DFT results

Crystal & Symmetry & Case & Functional & Volume per atom [Å^3/atom] & measured \\
\hline
ordered In$_{0.6}$Al$_{0.4}$P & P4/mmm, no. 123 & - & r2SCAN & 20.5 & - \\
WMo$_{2}$S$_{4}$Te$_{2}$ & Cm, no. 8 & uniaxially strained by -1% along [010] & PET-OMat-S+D3(BJ) (machine-learned potential) & 19.6 & - \\
Ba$_{12}$Au$_{6}$Sn & Im-3, no. 204 & - & r2SCAN & 40.7 & - \\
ScZr$_{2}$As & Cmcm, no. 63 & - & HSE06 & 20.9 & - \\
BaAl$_{2}$O$_{4}$ (barium aluminate) & Ama2, no. 40 & - & r2SCAN & 14.8 & BaAl2O4 (P6322): volume = 14.88 Å³/atom (diffraction) \\
Hf2Al & I4/mcm & - & PET-OMat-S (machine-learned potential) & 20.4 & - \\
HfGeO$_{4}$ (hafnium germanate) & P2/c, no. 13 & - & r2SCAN & 10.3 & HfGeO4 (I41/a): volume = 10.34 Å³/atom (diffraction) \\
Y$_{2}$Pt$_{3}$GaSi$_{4}$ & P-4m2, no. 115 & - & r2SCAN & 17.2 & - \\